NaCoCl<sub>3</sub> (C2/c, #15); r²SCAN+U+rVV10; antiferromagnetic-to-paramagnetic transition temperature 6.5 K; magnetic transition temperature (MFA) 30 K; asymptotic Curie temperature -31 K
Rb<sub>3</sub>SeO<sub>4</sub>H (P-43m, #215); SG4; lowest ω<sub>opt</sub>(Γ) (< 0 if imaginary) 43.65 cm⁻¹; ⟨ε<sub>∞</sub>⟩ 2.557; orientationally averaged refractive index in the long-wavelength limit 1.599; refractive index difference n<sub>e</sub> − n<sub>o</sub> 0.000
NiInAtO<sub>6</sub> (P4<sub>2</sub>nm, #102); r²SCAN+U; ΔE<sub>f</sub> -0.92 eV atom⁻¹
KZn₂BS₃Cl₂ (R32); r²SCAN+D3(BJ)-ATM; cell volume per atom 23.0 A^3/atom
CsBiMoSe<sub>5</sub> (P1, #1); r²SCAN; crystallographic density D<sub>x</sub> 5.22 g/cm^3; signed distance to the hull of all other phases (positive above) 88 meV/atom; E<sub>coh</sub> per atom 3.32 eV atom⁻¹
Ba4SnP4 (P42/nmc), at 600 K; r²SCAN+rVV10; lattice thermal conductivity along the a axis within a single 100 nm grain 0.68 W/mK; κ<sub>L</sub> along b in a single 100 nm grain 0.68 W/mK; κ<sub>L</sub> along c in a single 100 nm grain 0.63 W/mK
La<sub>2</sub>RuPt (P4/mmm, #123); r²SCAN; mean Bader effective charge Q<sub>B</sub> of La 1.37 e; mean Bader effective charge Q<sub>B</sub> of Ru -1.34 e; mean Bader effective charge Q<sub>B</sub> of Pt -1.39 e
Mg4Zn3Ga4 (P2/m); r²SCAN; abs. cross section per particle volume (small sphere in water, 400–700 nm) 9.2 μm²/μm³; abs. cross section per particle volume (small sphere in water, 700–1350 nm) 2.1 μm²/μm³
CaNbGe (P4/nmm); r²SCAN; mean Ca Bader volume 14.9 Å^3; mean Nb Bader volume 18.8 Å^3; mean Ge Bader volume 32.6 Å^3
CoSb2S2O4F12 (P-1), (010) surface, ending in F over F and S; r²SCAN+U+rVV10; outward relaxation of surface F atoms relative to the slab center -0.09 Å
6H-SiC (P63mc); r²SCAN+D3(BJ); cell volume per atom 10.2 A^3/atom [lab value: volume 10.36 Å³/atom (6-layer polytype, diffraction)]
RbNaPuF<sub>6</sub> (P-31c, #163); r²SCAN+U; saturation magnetic polarisation J<sub>s</sub> 0.26 T
ordered Sn<sub>0.5</sub>Ge<sub>0.25</sub>Si<sub>0.25</sub> (Pmm2, #25), uniaxially strained by -2.25% along [010]; r²SCAN; density of states within about 0.2 eV of the Fermi energy 0.041 states/eV per atom; ΔE vs. the undeformed cell 4.657 meV/atom; stress along the uniaxial loading direction (positive for tension) -2.296 GPa
PbCdTe<sub>2</sub> (P4/mmm, #123); r²SCAN; density of states within about 0.2 eV of the Fermi energy 0.342 states/eV per atom
CaCu5-type YCu<sub>5</sub>, (10-10) facet, Cu-terminated, with 2 Cu beneath and, on the other side, YCu-terminated, with Cu beneath; r²SCAN; surface energy γ̄ (mean of top and bottom surfaces) 1.49 J m-2; mean surface stress (f<sub>xx</sub> + f<sub>yy</sub>)/2 (tension positive) 1.2 N/m
VCoGe (P63/mmc); HSE06 (remark: doubtful: the average over energy may be far from the value at the Fermi level itself, and can even change the other way); density of states within about 0.2 eV of the Fermi energy 0.721 states/eV per atom
NiCu<sub>4</sub>Al<sub>2</sub> (R-3m, #166), +2.4% uniaxial deformation along [11-20], cell otherwise fixed; EAM (force field); ΔE vs. the undeformed cell 2.458 meV/atom; stress along the uniaxial loading direction (positive for tension) 2.472 GPa
Nb<sub>5</sub>Sb<sub>4</sub> (I4/m, #87); r²SCAN; abs. cross section per particle volume (small sphere in water, 400–700 nm) 13 μm²/μm³; abs. cross section per particle volume (small sphere in water, 700–1350 nm) 4.9 μm²/μm³
NiGaF<sub>5</sub> (Immm, #71), lattice fixed to that of ZnGaF<sub>5</sub>; PBEsol; calculated bandgap energy 0.39 eV
hexagonal BN(0001)/BeTe(110); r²SCAN+rVV10 with HSE06 band edges; hole barrier from BN into BeTe -1.58 eV; electron barrier from BeTe into BN 1.55 eV
BaMgP2O7 (P21/c), electrons; r²SCAN + spin-orbit coupling; maximum power factor per unit relaxation time (PF/τ) at 300 K 3.0 ×10¹⁰ W/(m K² s); maximum power factor per unit relaxation time (PF/τ) at 600 K 8.5 ×10¹⁰ W/(m K² s); maximum power factor per unit relaxation time (PF/τ) at 900 K 15 ×10¹⁰ W/(m K² s)
ordered In<sub>0.25</sub>Al<sub>0.75</sub>N (Cm, #8); r²SCAN; VB1–VB2 splitting 0.16 eV
PbSnO4 (Cmmm); r²SCAN; cell volume per atom 13.1 A^3/atom
Rh<sub>2</sub>Al (Cmcm, #63); r²SCAN; hyperbolic bandwidth 0.00 eV; ⟨ε<sub>2</sub>^inter⟩ (800–2500 nm) 54
BaGa<sub>2</sub>As<sub>2</sub> (P2<sub>1</sub>/c, #14); r²SCAN+rVV10; pressure derivative of the highest mode frequency 3.3 cm-1/GPa; mode Grüneisen parameter γ of the highest optical phonon 0.56; minimum mode Grüneisen parameter for frequencies at or above 50 cm-1 0.1; modulus of volume elasticity 44 GPa
boron subphosphide (R-3m, #166); HSE06; calculated min. direct gap 3.49 eV
FeTeCl7 (P1); LDA; net magnetization 0.56 μB/atom
PtSiS (R3, #146); r²SCAN+rVV10; cell volume per atom 16.2 A^3/atom
SrSnS<sub>2</sub> (P2<sub>1</sub>/m, #11); PBEsol; cell length a 4.202 Å; length of lattice vector b 4.143 Å; lattice constant c 11.77 Å; crystallographic density D<sub>x</sub> 4.384 g/cm^3; nearest-neighbor distance averaged over all atoms 2.830 Å; angle between the a and c axes of the conventional cell 90.61 deg
TiC(100) grown on CaCN<sub>2</sub>(01-12); r²SCAN+rVV10 (remark: this method failed a lab check: work of separation); work of interfacial separation 0.725 J m-2
amorphous Ta<sub>23.6</sub>Si<sub>3.6</sub>La<sub>2.7</sub>O<sub>70.1</sub>; r²SCAN+rVV10 (remark: a learned potential made the glass); electronic dielectric constant 3.95; relative permittivity ε<sub>r</sub> (static) 17.5
Cd<sub>5</sub>ZnSe<sub>6</sub> (P31m, #157), (10-10) facet, film thickness 12.8 Å; r²SCAN; conduction band minimum below the vacuum level 4.24 eV